DFT results

According to r²SCAN+rVV10, La2YHfAs4 [P2/m, #10] has a shear modulus G of 55.6 GPa, a Young's modulus (Y) of 138 GPa, a Poisson's ratio ν of 0.24, a D_calc of 6.98 g/cm3, a K of 89.0 GPa and an elastic anisotropy (universal index) of 0.95. At the r2SCAN level, ScHfSb [P4/nmm, #129] shows a D_calc of 8.37 g/cm3, an energy above the lowest-energy combination of other phases of 17 meV atom⁻¹, a cohesive energy of the solid of 5.08 eV atom⁻¹ and a total density of states (TDOS) at EF of 0.82 per eV per atom. At the r2SCAN level, La4O4TeS [Cmmm, #65] (+1.6% biaxial strain in (100), no Poisson relaxation) (remark: without LO-TO splitting) shows a highest phonon wavenumber at q = 0 (without LO–TO splitting) of 522 cm^-1. According to r2SCAN, Ag2AlSn3Ge3 [P6_3/mmc, #194] has a computed VBM–CBM gap of 0.00 eV. At the r²SCAN+rVV10 level, Ba2Rh2SnSi [P4mm, #99] shows an elastic tensor component C11 of 88.9 GPa, an elastic tensor component C12 of 32.3 GPa, an elastic tensor component C13 of 15.7 GPa, an elastic tensor component C33 of 26.8 GPa, an elastic tensor component C44 of 10.3 GPa and an elastic tensor component C66 of 50.4 GPa. At the HSE06 level, the complex formed by a missing Te atom and a missing Te atom in zinc-blende CdTe shows a metastable ε(0/1+) − Ev of 0.82 eV and a metastable Ec − ε(0/1+) of 0.69 eV. According to r2SCAN, a N interstitial in La18.18Hf18.18O63.64 glass (mean across sites, Fermi energy at the valence band edge, with molecular N2 as the reference state) (remark: the same calculation in HSE06 failed its lab check; a learned potential made the glass) has a formation energy for q = +1 of 1.48 eV, a formation energy for q = 0 of 3.12 eV, a formation energy for q = -1 of 4.82 eV, a formation energy for q = -2 of 7.16 eV and a formation energy for q = -3 of 8.85 eV. At the HSE06 level, AlSnSbTe4 [R3m, #160] shows a computed VBM–CBM gap of 0.00 eV. According to r2SCAN, ZnRuTaO6 [P4_2nm, #102] has a shear modulus G of 85.0 GPa, a Young's modulus (Y) of 224 GPa, a Poisson's ratio ν of 0.32, a D_calc of 7.38 g/cm3, a K of 204 GPa and an elastic anisotropy (universal index) of 1.6. At the r2SCAN level, Zr6Sb2As [Amm2, #38] shows an enthalpy of formation of -0.84 eV atom⁻¹. At the r²SCAN+rVV10 level, Cs2Hg3Se4 [Ibam, #72] shows a ⟨q_Bader⟩(Cs) of 0.80 e, a ⟨q_Bader⟩(Hg) of 0.37 e and a ⟨q_Bader⟩(Se) of -0.68 e. At the r²SCAN+rVV10 level, Fm-3m SrF2(111) on I4/mmm Ba2ZrS4(001) shows a work of separation of 0.497 J m⁻², a minimum interfacial distance of 2.63 Å and an interfacial dipole of 0.0301 eV. According to PBEsol + SOC, Ta2Se [P4/nmm, #129] has an electron-phonon interaction constant λel-ph of 0.70, a proportion of the total e-ph coupling strength λ carried by the three lowest-lying branches of 40 %, a superconducting transition temperature of 3.6 K, a Tc (anisotropic) of 3.8 K, a McMillan superconducting critical temperature of 3.9 K and a Tc^AD of 4.0 K. Experimentally, it has an electron–phonon coupling constant of 0.61 (layered tetragonal, tP6, ceramic, by McMillan's formula, heat capacity with McMillan equation) and a superconducting temperature of 3.8 K (by susceptibility, resistivity and heat capacity, on a polycrystal). At the r²SCAN+rVV10 level, cubic silver(110)/tetragonal AlGaAs2(100) [zincblende (110)] (remark: this method failed a lab check: work of separation) shows a work of separation of 1.26 J m⁻². According to r²SCAN+rVV10, Hf0.56Si0.27Al0.17O1.748N0.112 glass (remark: a learned potential made the glass) has a high-frequency dielectric constant of 3.67 and a static relative permittivity of 13.0. At the PBEsol level, Zr4Bi3AsSe4 [Cm, #8] shows a bulk modulus B0 of 83 GPa. According to HSE06, MgTi2B6 [P6/mmm, #191] has a frequency of the lowest Γ-point optical mode (negative values denote imaginary frequencies) of 300.2 cm^-1. At the r2SCAN level, Fe4NiIrSi2 [P-4m2, #115] shows a spontaneous magnetization of 1.34 T and a DOS spin polarization at EF of 14 %. According to r2SCAN, B-Nb2O5 [C2/c, #15] (T = 600 K) has a phonon thermal conductivity along the a axis of 3.7 W m⁻¹ K⁻¹, a b-direction phonon thermal conductivity kph of 3.8 W m⁻¹ K⁻¹ and a κ_lat (c axis) of 4.3 W m⁻¹ K⁻¹. According to r²SCAN+U, Sr2FeO3Cl [P4/nmm, #129] (T = 600 K) has a third- to second-order force ratio F3/F2 in percent at classical thermal displacements of 23, a % of heat-carrying phonon scattering from 4ph processes of 19 and a wave-like tunneling share of κL in percent of 22. At the rMS-RPBEl level, Ba2NiCuAs2 [P-6m2] (on the lattice of Sr2NiCuAs2) shows a computed VBM–CBM gap of 0.00 eV. At the r²SCAN+rVV10 level, ZrTeS2 [P2_1/m, #11] (T = 300 K) shows a third- to second-order force ratio F3/F2 in percent at classical thermal displacements of 17, a % of heat-carrying phonon scattering from 4ph processes of 4 and a wave-like tunneling share of κL in percent of 2. At the r²SCAN and r²SCAN+rVV10 level, 3R-InSe shows a static εr of 9.7. Experimentally, it has a static permittivity of 10.9 (in the basal plane). According to r2SCAN, HfSn2 [Cmcm, #63] has a bare Drude plasma energy of 3.56 eV, a minimum unscreened plasma energy over polarizations of 2.31 eV, an energy of the lowest-lying plasmon of 15.07 eV, a solar-weighted absorptance of an optically thick sample of 42 %, a daylight transmittance of a 10 nm film of 17 % and an energy width ΔE of the hyperbolic window of 0.00 eV. At the r2SCAN level, TaMnAl2 [P4mm, #99] shows a real part of the relative permittivity at 633 nm of 22 and an imaginary part of the dielectric function at 633 nm of 24. According to r²SCAN + SOC, free holes in CuCdAlTe3 [Cm, #8] (remark: The undoped crystal's own electrons and holes change the coefficient by 10 μV/K or more up to 10¹⁸ per cm³ at 900 K, and the second set's often at heavier doping and lower temperature too. Those values hang on the gap, and on giving electrons and holes the same relaxation time. r2SCAN usually makes a gap too narrow. HSE06 gives these bands a gap of 1.36 eV) has a Seebeck coefficient (1e+18 cm⁻³ doping, 300 K) of 426 μV K⁻¹, a Seebeck coefficient (1e+19 cm⁻³ doping, 300 K) of 241 μV K⁻¹, a Seebeck coefficient (1e+20 cm⁻³ doping, 300 K) of 110 μV K⁻¹ and a Seebeck coefficient (1e+21 cm⁻³ doping, 300 K) of 29 μV K⁻¹. At the r2SCAN level, LaScAs2 [R-3m, #166] (remark: metallic, and in good metals electrons carry most of the heat) shows a bulk-to-shear modulus ratio of 1.63, a speed of sound (longitudinal) of 5.06 km/s, a vt of 2.94 km/s, an average sound velocity of 3.26 km/s, a Debye temp. of 332 K and an amorphous limit of the lattice thermal conductivity of 0.71 W m⁻¹ K⁻¹. At the HSE06 level, SnGeSeTe [Pmn2_1, #31] shows a computed VBM–CBM gap of 0.84 eV. At the r²SCAN+U level, Na2MnF5 [P21/c] shows an elastic tensor component C11 of 87.4 GPa, an elastic tensor component C12 of 29.0 GPa, an elastic tensor component C13 of 22.8 GPa, an elastic tensor component C22 of 75.9 GPa, an elastic tensor component C23 of 21.8 GPa and an elastic tensor component C33 of 86.4 GPa. At the r²SCAN+rVV10 level, CsDyGeBr6 [P312, #149] shows an average volume per atom of 39.6 Å³/atom. According to r2SCAN, Nb6OsAl (111) [Pm-3, #200] has an E_surf of 2.60 J m⁻². According to r²SCAN+U, Al4VO7 [Cmcm, #63] (T = 300 K) has an ω at 50% κph accumulation (100 nm grains) of 130 cm^-1 and an ω at 90% κph accumulation (100 nm grains) of 370 cm^-1.